DFT results

With GGA-PBEsol, we obtain for MgGeN2 (space group R-3m) (remark: without LO-TO splitting) a maximum zone-center phonon frequency (no LO-TO splitting) of 670 cm^-1. Calculations on MoZr3N4 (space group P-6m2) with GGA-PBEsol (remark: without LO-TO splitting) yield a maximum zone-center phonon frequency (no LO-TO splitting) of 616 cm^-1. Calculations on sodium aluminum sulfide (NaAlS₂) (space group Pna2₁) with r2SCAN+rVV10 (remark: without LO-TO splitting) yield a maximum zone-center phonon frequency (no LO-TO splitting) of 499 cm^-1. Calculations on AlB2-type yttrium diboride (+2% axial strain in the [112̄0] direction) with r²SCAN (remark: without LO-TO splitting) yield a maximum zone-center phonon frequency (no LO-TO splitting) of 646 cm^-1. Calculations on γ-titanium aluminide (at 6 GPa) with EAM (force field) (remark: without LO-TO splitting) yield a maximum zone-center phonon frequency (no LO-TO splitting) of 451 cm^-1. With PW91, we obtain for TiAgAl2 (space group P4/mmm) (remark: without LO-TO splitting) a maximum zone-center phonon frequency (no LO-TO splitting) of 325 cm^-1. Calculations on ordered CsSn₀.₅Ge₀.₅Cl₃ (space group R3m) with r2SCAN+rVV10 (remark: without LO-TO splitting) yield a maximum zone-center phonon frequency (no LO-TO splitting) of 285 cm^-1. With GGA-PBEsol, we obtain for purple gold (AuAl₂) (remark: without LO-TO splitting) a maximum zone-center phonon frequency (no LO-TO splitting) of 265 cm^-1. With GGA-PBEsol, we obtain for vacancy-ordered double perovskite Rb2PtCl6 (space group Fm-3m) (remark: without LO-TO splitting) a maximum zone-center phonon frequency (no LO-TO splitting) of 339 cm^-1. With GGA-PBEsol, we obtain for cadmium zirconate (space group R3̄) (remark: without LO-TO splitting) a maximum zone-center phonon frequency (no LO-TO splitting) of 630 cm^-1. With GGA-PBEsol, we obtain for cubic zinc(II) selenide (+0.8% (001) biaxial strain) (remark: without LO-TO splitting) a maximum zone-center phonon frequency (no LO-TO splitting) of 208 cm^-1. Experiment gives unstrained ZnSe (zincblende, F-43m) a highest zone-centre phonon of 207 cm⁻¹ (Raman scattering). With r²SCAN, we obtain for CaMgMo2O8 (space group P-3m1) (remark: without LO-TO splitting) a maximum zone-center phonon frequency (no LO-TO splitting) of 969 cm^-1. With GGA-PBEsol, we obtain for Heusler ZrAu₂In (remark: without LO-TO splitting) a maximum zone-center phonon frequency (no LO-TO splitting) of 136 cm^-1. With r2SCAN+rVV10, we obtain for titanium nitride fluoride (space group Pbcm) (remark: without LO-TO splitting) a maximum zone-center phonon frequency (no LO-TO splitting) of 860 cm^-1. Calculations on InPd intermetallic (space group P6̄m2) (lattice parameters set to LiPd values) with r²SCAN (remark: without LO-TO splitting) yield a maximum zone-center phonon frequency (no LO-TO splitting) of 318 cm^-1. Calculations on lead mercury fluoride (PbHgF₆) (space group R3̄) with r²SCAN (remark: without LO-TO splitting) yield a maximum zone-center phonon frequency (no LO-TO splitting) of 519 cm^-1. Calculations on rubidium lithium bismuth fluoride (Rb₂LiBiF₆) (space group P4/mmm) with HSE (remark: without LO-TO splitting) yield a maximum zone-center phonon frequency (no LO-TO splitting) of 433 cm^-1. Calculations on rock-salt thallium(I) bromide with GGA-PBE (remark: without LO-TO splitting) yield a maximum zone-center phonon frequency (no LO-TO splitting) of 46 cm^-1. When TlBr (Pm-3m) is measured, the zone-centre TO phonon is 43 cm⁻¹ (table mostly at 300 K). Calculations on 1T-palladium ditelluride (+0.8% (0001) biaxial strain) with GGA-PBEsol (remark: without LO-TO splitting) yield a maximum zone-center phonon frequency (no LO-TO splitting) of 181 cm^-1. With GGA-PBEsol, we obtain for alpha-germanium monotelluride (space group R3m) (biaxially strained by -3% in the (0001) plane, cell otherwise fixed) (remark: without LO-TO splitting) a maximum zone-center phonon frequency (no LO-TO splitting) of 118 cm^-1. When unstrained GeTe (rhombohedral, R3m) is measured, the highest zone-centre phonon is 122 cm⁻¹ (A1 mode, Raman). With r²SCAN, we obtain for magnesium metaphosphate (space group C2) (remark: without LO-TO splitting) a maximum zone-center phonon frequency (no LO-TO splitting) of 1271 cm^-1. Calculations on NbRu2Al (space group Fm-3m) (at 6 GPa) with GGA-PBEsol (remark: without LO-TO splitting) yield a maximum zone-center phonon frequency (no LO-TO splitting) of 322 cm^-1. Calculations on Cd2ZnSeTe2 (space group I-4m2) with Stillinger-Weber (force field) (remark: without LO-TO splitting) yield a maximum zone-center phonon frequency (no LO-TO splitting) of 266 cm^-1. Calculations on TiHfCP (space group P4/mmm) with r²SCAN (remark: without LO-TO splitting) yield a maximum zone-center phonon frequency (no LO-TO splitting) of 518 cm^-1.